ordered Hg0.75Zn0.25Cl2 (space group R-3m, no. 166) was studied in r2SCAN+rVV10, where its in-plane (ab) electron effective mass equals 0.38 mₑ and its electron effective mass along c equals 0.42 mₑ.
Within r2SCAN meta-GGA, SmCuS2 (space group P21/c, no. 14) is found to have an electron effective mass along b of 0.36 mₑ, an electron effective mass along an axis tilted 19 degrees from [101] of 0.37 mₑ and a m_e* (20° from [100]) of 1.2 mₑ.
beta-BiI was studied in r2SCAN+rVV10, where its electron effective mass along b equals 0.11 mₑ, its m_e* (2° from [100]) equals 0.23 mₑ and its electron effective mass m_e* at 2° from the (001) normal equals 2.3 mₑ. Measurements on it find an electron mass of 0.15 m_e (2.6e+18 carriers per cm³, in the basal plane, Shubnikov-de Haas cyclotron mass).
Rb3Tb3TeS8 (space group R-3m) was studied in r2SCAN+rVV10, where its in-plane (ab) electron effective mass equals 0.39 mₑ and its electron effective mass along c equals 1.4 mₑ.
ordered Hg0.5Cd0.5Cl (space group R-3m, no. 166) was studied in r2SCAN+rVV10, where its in-plane (ab) electron effective mass equals 0.39 mₑ and its electron effective mass along c equals 0.29 mₑ.
Within r2SCAN+U, NiGa2O4 (space group R3m, no. 160) is found to have an in-plane (ab) electron effective mass of 0.29 mₑ and an electron effective mass along c of 0.26 mₑ.
Within r2SCAN+rVV10, CsPrSiTe4 (space group P21/m, no. 11) is found to have an electron effective mass along b of 0.32 mₑ, a m_e* (5° from [100]) of 0.61 mₑ and an electron effective mass m_e* at 5° from the (001) normal of 3.9 mₑ.
Within r2SCAN meta-GGA, Ba3Sc2O5Te (space group P4/mmm, no. 123) is found to have an in-plane (ab) electron effective mass of 0.82 mₑ and an electron effective mass along c of 0.40 mₑ.
Within r2SCAN+rVV10, PS3F (space group Pc) is found to have an electron effective mass along an axis tilted 3 degrees from [101] of 1.2 mₑ, an electron effective mass along b of 1.9 mₑ and an electron effective mass along an axis tilted 2 degrees from [10−1] of 8.1 mₑ.
Within r2SCAN+rVV10, BiSb3Te6 (space group Cm, no. 8) is found to have an electron effective mass along b of 0.12 mₑ, an electron effective mass m_e* at 4° from the (001) normal of 0.15 mₑ and a m_e* (4° from [100]) of 0.43 mₑ.
Within r2SCAN meta-GGA, Cs2W(O2)4 (space group P21/c) is found to have a m_e* (3° from [100]) of 12 mₑ and an electron effective mass along b of 18 mₑ.
C11H15N5O3 (space group P-1, no. 2) was studied in r2SCAN+rVV10, where its m_e* (13° from [100]) equals 5.2 mₑ and its effective electron mass along a direction 9° from [010] equals 12 mₑ.
Within r2SCAN meta-GGA, CaGeO3 (space group P-1, no. 2) is found to have an electron effective mass along an axis tilted 19 degrees from [1−10] of 0.43 mₑ, an electron effective mass along an axis tilted 13 degrees from [111] of 0.47 mₑ and an electron effective mass along an axis tilted 2 degrees from [10−1] of 0.48 mₑ.
Within r2SCAN meta-GGA, BaLu2F8 (space group C2/m, no. 12) is found to have an electron effective mass m_e* at 28° from the (001) normal of 0.64 mₑ, an electron effective mass along [10−1] of 0.68 mₑ and an electron effective mass along b of 0.72 mₑ.
BaAgFeF7 (space group Cc, no. 9) was studied in r2SCAN+U, where its m_e* (2° from a*) equals 26 mₑ and its electron effective mass along b equals 34 mₑ.
Within r2SCAN+rVV10, BaPb4S5 (space group Immm, no. 71) is found to have an electron effective mass along the a axis of 0.27 mₑ, an electron effective mass along b of 0.45 mₑ and an electron effective mass along c of 2.9 mₑ.
C12H32CaO19 (space group C2, no. 5) was studied in r2SCAN+rVV10, where its m_e* (2° from [100]) equals 5.0 mₑ and its electron effective mass along b equals 6.8 mₑ.
LaCr(PO4)2 (space group P-3) was studied in r2SCAN+U, where its in-plane (ab) electron effective mass equals 13 mₑ and its electron effective mass along c equals 6.7 mₑ.
CdSe2O5 (space group C2/c, no. 15) was studied in r2SCAN meta-GGA, where its electron effective mass along b equals 0.70 mₑ, its m_e* (19° from [100]) equals 1.5 mₑ and its electron effective mass m_e* at 19° from the (001) normal equals 6.0 mₑ.
Pb2MnV2O8(OH) (space group P21/m, no. 11) was studied in r2SCAN+U, where its electron effective mass along b equals 1.9 mₑ, its electron effective mass m_e* at 10° from the (001) normal equals 12 mₑ and its m_e* (10° from [100]) equals 31 mₑ.
Within r2SCAN+rVV10, C16H8O8Th (space group C2/c, no. 15) is found to have a m_e* (9° from a*) of 0.93 mₑ, an electron effective mass along b of 1.7 mₑ and an effective mass of electrons at an angle of 9° to the crystallographic c axis of 2.8 mₑ.
Within r2SCAN+rVV10, C6H8Cl3NO (space group P21/c, no. 14) is found to have an electron effective mass along b of 1.4 mₑ and an electron effective mass along the a axis of 5.2 mₑ.
LiAgH2F8 (space group P-1, no. 2) was studied in r2SCAN+rVV10, where its effective mass of electrons at an angle of 2° to the crystallographic c axis equals 4.0 mₑ, its effective electron mass along a direction 8° from [010] equals 14 mₑ and its m_e* (8° from a*) equals 16 mₑ.
Within r2SCAN+rVV10, Ba5Bi2OS (space group P4/mmm) is found to have an in-plane (ab) electron effective mass of 0.22 mₑ and an electron effective mass along c of 1.1 mₑ.